Simulation summary

r²SCAN+rVV10, harmonic, at constant volume predicts that CoNdSi (P4/nmm) has a constant-volume heat capacity at 298 K (r2SCAN, harmonic approximation) of 66.3 J/(mol K).
r2SCAN predicts that Ni₃CrSb₄ (P3̄m1) has an energy above the convex hull of 21 meV per atom, a crystal binding energy relative to isolated atoms of 3.66 eV/atom, a DOS at the Fermi level of 0.45 per eV per atom, an unrenormalized Sommerfeld coefficient γ_0 of 8.48 mJ/(mol K²), a ρ of 8.19 g/cm³ and an E_form (SOC) of -0.202 eV/atom.
PBEsol+DMFT predicts that AgRh₂La₂ (P2/m) has a Sommerfeld coefficient of 6.930 mJ/(mol K²).
r2SCAN gives Zn₃CaSr (Cmcm) an energy above the convex hull of 25 meV per atom, a crystal binding energy relative to isolated atoms of 1.90 eV/atom, a DOS at the Fermi level of 0.73 per eV per atom, an unrenormalized Sommerfeld coefficient γ_0 of 8.60 mJ/(mol K²) and a ρ of 4.22 g/cm³.
PBEsol+DMFT gives Sn₃Co₆TiZr₂ (Immm) a Sommerfeld coefficient of 85.04 mJ/(mol K²).
r²SCAN+rVV10 gives LiOH·H₂O (C2/m) a phonon entropy at 50 K of 3.6 J/(mol K), a phonon entropy at 100 K of 14.4 J/(mol K), a phonon entropy at 200 K of 41.4 J/(mol K), a phonon entropy at 298 K of 67.2 J/(mol K), a phonon entropy at 600 K of 129.6 J/(mol K) and a phonon entropy at 1000 K of 186.6 J/(mol K). In experiments on it, the standard entropy is 71.4 J/(mol K) for LiOH(H2O) (298.15 K, low-temperature calorimetry).
r2SCAN gives MgPd6Zn5 (Cmmm) an energy above the convex hull of 1 meV per atom, a crystal binding energy relative to isolated atoms of 3.43 eV/atom, a DOS at the Fermi level of 0.21 per eV per atom, an unrenormalized Sommerfeld coefficient γ_0 of 5.9 mJ/(mol K²) and a ρ of 9.68 g/cm³.
r²SCAN+rVV10 gives Eu₂CaPo₃ (P3̄m1) an energy above the convex hull of 4 meV per atom, a crystal binding energy relative to isolated atoms of 4.05 eV/atom, a DOS at the Fermi level of 0.07 per eV per atom, an unrenormalized Sommerfeld coefficient γ_0 of 1.08 mJ/(mol K²), a ρ of 7.42 g/cm³ and an E_form (SOC) of -1.549 eV/atom.
r²SCAN+U predicts that Co₄ZnCu₃O₁₂ (Im3̄) has a DOS at the Fermi level of 0.34 per eV per atom, an unrenormalized Sommerfeld coefficient γ_0 of 16.0 mJ/(mol K²) and a ρ of 6.50 g/cm³.
r2SCAN predicts that CoHf₃ (Cmcm) has an energy above the convex hull of 49 meV per atom, a crystal binding energy relative to isolated atoms of 6.11 eV/atom, a DOS at the Fermi level of 0.97 per eV per atom, an unrenormalized Sommerfeld coefficient γ_0 of 9.12 mJ/(mol K²), a ρ of 12.87 g/cm³ and an E_form (SOC) of -0.164 eV/atom.
r2SCAN predicts that CuYP (P6̄m2) has an energy above the convex hull of 105 meV per atom, a crystal binding energy relative to isolated atoms of 4.94 eV/atom, a DOS at the Fermi level of 0.44 per eV per atom, an unrenormalized Sommerfeld coefficient γ_0 of 3.09 mJ/(mol K²) and a ρ of 5.79 g/cm³.
PET-OMAD-S (machine-learned potential) predicts that γ-copper(I) iodide (CuI) has a mean linear expansion coefficient α at 300 K of 13.06 ppm/°C, a Grüneisen constant γ at 300 K of 1.246, a C_p at 300 K of 49.30 J/(mol K) and a S(298.15 K) of 89.82 J/(mol K). As measured, it has a linear thermal expansion coefficient of 19.2 10⁻⁶/K, a heat capacity of 54 J/(mol K) (298 K) and a standard entropy of 96.7 J/(mol K) (298 K).
r2SCAN gives ordered ScTe₀.₅Se₀.₃₇₅S₀.₁₂₅ (R3̄m) an energy above the convex hull of 54 meV per atom, a crystal binding energy relative to isolated atoms of 4.83 eV/atom, a DOS at the Fermi level of 0.43 per eV per atom, an unrenormalized Sommerfeld coefficient γ_0 of 2.04 mJ/(mol K²), a ρ of 5.26 g/cm³ and an E_form (SOC) of -1.588 eV/atom.
PBEsol+DMFT predicts that MoZrSi (Pnma) has a Sommerfeld coefficient of 3.951 mJ/(mol K²).
r²SCAN+rVV10 predicts that melt-quenched amorphous Hf₂₈.₉Al₁₁.₃O₂₉.₉N₂₉.₉ (remark: a learned potential made the glass) has a S_vib(300 K) of 2.27 k_B per atom and a zero-point vibrational energy of 73.7 meV per atom.
r²SCAN+U gives CaCr₂O₄ (calcium chromite) (Pnma) a heat capacity C_v at 50 K of 6.3 J/(mol K), a heat capacity C_v at 100 K of 35.0 J/(mol K), a heat capacity C_v at 200 K of 95.2 J/(mol K), a heat capacity C_v at 298 K of 128.8 J/(mol K), a heat capacity C_v at 600 K of 161.0 J/(mol K) and a heat capacity C_v at 1000 K of 169.4 J/(mol K). In experiments on CaCr2O4 (phase not stated), the heat capacity is 146.65 J/(mol K) (298 K).
r²SCAN+rVV10 predicts that Sn(SCN)₂ (tin(II) thiocyanate) (P1̄) has a heat capacity C_v at 50 K of 48.3 J/(mol K), a heat capacity C_v at 100 K of 82.6 J/(mol K), a heat capacity C_v at 200 K of 114.8 J/(mol K), a heat capacity C_v at 298 K of 130.9 J/(mol K), a heat capacity C_v at 600 K of 151.9 J/(mol K) and a heat capacity C_v at 1000 K of 162.4 J/(mol K).
PBEsol+DMFT gives SnTiSe (P4/nmm) a Sommerfeld coefficient of 3.867 mJ/(mol K²).
r2SCAN gives SnZr₄C₂Te (P6̄m2) an energy above the convex hull of 31 meV per atom, a crystal binding energy relative to isolated atoms of 6.38 eV/atom, a DOS at the Fermi level of 0.33 per eV per atom, an unrenormalized Sommerfeld coefficient γ_0 of 6.24 mJ/(mol K²), a ρ of 7.24 g/cm³ and an E_form (SOC) of -0.942 eV/atom.
PBEsol+DMFT gives MnCr₂ (Cmcm) ((010) in-plane biaxial strain of +1.6%, no out-of-plane cell relaxation) a Sommerfeld coefficient of 13.974 mJ/(mol K²).
r2SCAN gives Zr4PdSn (P4/mcc) an energy above the convex hull of 79 meV per atom, a crystal binding energy relative to isolated atoms of 5.47 eV/atom, a DOS at the Fermi level of 0.97 per eV per atom, an unrenormalized Sommerfeld coefficient γ_0 of 13.74 mJ/(mol K²), a ρ of 7.54 g/cm³ and an E_form (SOC) of -0.449 eV/atom.
r2SCAN gives Ga₄Pt₃RhCa₂ (P4̄m2) an energy above the convex hull of 0.0 meV per atom, a crystal binding energy relative to isolated atoms of 4.74 eV/atom, a DOS at the Fermi level of 0.36 per eV per atom, an unrenormalized Sommerfeld coefficient γ_0 of 8.4 mJ/(mol K²), a ρ of 9.39 g/cm³ and an E_form (SOC) of -0.920 eV/atom.
PBEsol+DMFT at 600 K predicts that RuO₂ (ruthenium dioxide) (Pbcn) (double counting: following, bands: pbesol, kelvin: 600) has a magnetic-ion PDOS normalized to the total DOS at the poorer DMFT gap edge (0 when the gap is absent or determined by a wide band) of 0.00 % and an electronic heat capacity coefficient by DMFT of 10.2 mJ/(mol K²). Experiment gives RuO2 (P42/mnm) a Sommerfeld coefficient of 5.13 mJ/(mol K²) (from 1.1 to 10 K, from the heat capacity, on a single crystal).
PBEsol+DMFT gives RuLu₂P (Amm2) (constrained to the La₂RuP lattice) a Sommerfeld coefficient of 5.588 mJ/(mol K²).
r2SCAN predicts that ferroelectric lithium tantalate (LiTaO3) has a heat capacity C_v at 50 K of 11.0 J/(mol K), a heat capacity C_v at 100 K of 34.5 J/(mol K), a heat capacity C_v at 200 K of 73.5 J/(mol K), a heat capacity C_v at 298 K of 94.0 J/(mol K), a heat capacity C_v at 600 K of 115.0 J/(mol K) and a heat capacity C_v at 1000 K of 121.0 J/(mol K). In the lab, it shows a heat capacity of 99 J/(mol K).
r2SCAN predicts that Al₇Th₂ (Pbam) has an energy above the convex hull of 20 meV per atom, a crystal binding energy relative to isolated atoms of 4.48 eV/atom, a DOS at the Fermi level of 0.38 per eV per atom, an unrenormalized Sommerfeld coefficient γ_0 of 8.10 mJ/(mol K²), a ρ of 5.83 g/cm³ and an E_form (SOC) of -0.365 eV/atom.
r2SCAN predicts that LaNiN (P42/mmc) has an energy above the convex hull of 89 meV per atom, a crystal binding energy relative to isolated atoms of 5.41 eV/atom, a DOS at the Fermi level of 0.33 per eV per atom, an unrenormalized Sommerfeld coefficient γ_0 of 2.31 mJ/(mol K²) and a ρ of 7.12 g/cm³.
harmonic phonons (r²SCAN+U, with PBEsol+U's Born charges) predicts that Rb2V3O8 (P4bm) has a vibrational entropy at 298 K (r2SCAN+U) of 326 J/(mol K), a harmonic lattice specific heat at T = 298 K at the r²SCAN+U level of 244 J/(mol K), a lowest vibrational frequency among modes that double the unit cell (r2SCAN with Hubbard U, negative for an unstable mode) of 24 cm^-1, a first phononic bandgap edge ratio f_upper/f_lower from r2SCAN+U (1 when there is no gap) of 1.13, a r2SCAN+U maximum zone-center phonon frequency without the nonanalytic correction of 1012 cm^-1 and a wavenumber of the largest imaginary mode at the r²SCAN+U level (written as negative, 0 if absent) of 0 cm^-1.
PBEsol+DMFT predicts that Ni₂VZrGe₄ (P4mm) (constrained to the ZrTiNi₂Ge₄ lattice) has a Sommerfeld coefficient of 27.648 mJ/(mol K²).
r²SCAN+U predicts that SrCoP2O7 (P21/c) has a phonon entropy at 50 K of 13 J/(mol K), a phonon entropy at 100 K of 51 J/(mol K), a phonon entropy at 200 K of 129 J/(mol K), a phonon entropy at 298 K of 194 J/(mol K), a phonon entropy at 600 K of 342 J/(mol K) and a phonon entropy at 1000 K of 470 J/(mol K).
PBEsol+DMFT gives CuLuO₃ (Pm3̄m) a Sommerfeld coefficient of 3.145 mJ/(mol K²).
PBEsol+DMFT predicts that Ni5PbAs (P4/mmm) (on the lattice of Ni5GeAs) has a Sommerfeld coefficient of 13.160 mJ/(mol K²).